DFT results

Formula; Space group; System; Theory; Remark; Energy of formation [eV/atom]; observed
Y2MnPt7P3; I-4m2; -; r2SCAN; -; -1.07; -
CuHg2GaS4; Pmn21; -; r²SCANh; -; -0.49; -
Pb2HfTiO6; R3m; -; HSE06; -; -2.45; -
HgWI6; P42/mcm; -; r²SCAN+rVV10; -; -0.09; -
Ba2Ag2S3O; Fmmm; -; MACE-MPA-0 (machine-learned potential); -; -1.11; -
Cd4Sn2S3Se3; Cm; -; BLYP; doubtful: it includes the strain energy of another functional's geometry; -0.49; -
NaHf4Cu2Si4As2Te2Cl; I4/mmm; -; r²SCAN+rVV10; -; -0.85; -
TiMnFePt; Pmmm; -; PBEsol; -; -0.41; -
YGaCl6; Fm-3m; -; r2SCAN; -; -1.78; -
BAs; Fm-3m; -; RPA@r²SCAN; -; 0.86; -
K7CaGd2B15O30; R32; -; r2SCAN; -; -2.72; -
K2Li14Pb3O14; Immm; -; r2SCAN; -; -1.76; -
ZrPd; Cmcm; -; HSEsol; -; -0.77; ZrPd (Cm): formation enthalpy -122.6 kJ/mol, or -0.6353 eV/atom (high-temperature mixing calorimetry at 1400 K)
LaFe6Ga6; Immm; -; r2SCAN; -; -0.22; -
Na3Mg2UTe6; C2/m; -; r²SCAN+rVV10; -; -1.04; -
SrNi2GaAl; I-4m2; -; RPA@r²SCAN; -; -0.33; -
InZr3N2; P63/mmc; -; r2SCAN; -; -1.44; -
Hf2Ti3Fe2; C2/m; -; r2SCAN; -; -0.04; -
Rh2Ga5; C2/c; -; r2SCAN; -; -0.49; -
Cr3Si-type Nb3Al; -; -; LDA; -; -0.18; formation enthalpy -77 kJ/mol (powder, 298 K, Knudsen effusion vapour pressure)
BeAg2PbTe4; I-42m; -; LDA; doubtful: it includes the strain energy of another functional's geometry; -0.05; -
Ga4AlSb5; Imm2; -; SCAN; doubtful: it includes the strain energy of another functional's geometry; -0.16; -
MgVN2; R-3m; magnetic ordering: ferromagnetic; HSE06; doubtful: it includes the strain energy of another functional's geometry; -1.07; -
CuPt4; I4/m; -; BLYP; doubtful: it includes the strain energy of another functional's geometry; -0.01; -
Ca2MgAsN; P4/mmm; -; r2SCAN; -; -1.16; -
MnFe2O4; P3m1; -; r²SCAN+U+rVV10; -; -1.72; MnFe2O4 (spinel, Fd-3m): formation enthalpy -293.5 kcal/mol (298 K, galvanic cell EMF)
Ba2CdH6; Fm-3m; -; PBEsol; -; -0.35; -
Sc2TeS; R-3m; -; RPA@r²SCAN; doubtful: it includes the strain energy of another functional's geometry; -1.68; -
NiAlTeO6; Pc; -; r²SCANh; -; -1.73; -
Na2LiMn(CO3)(PO4); P21/m; -; r²SCAN+U; -; -2.26; -
C4H9Cl2F3O3PTeSb; P21/c; -; r²SCAN+D3(BJ)-ATM; -; -0.72; -
Sc6Rh5Ge; Immm; -; r2SCAN; -; -1.00; -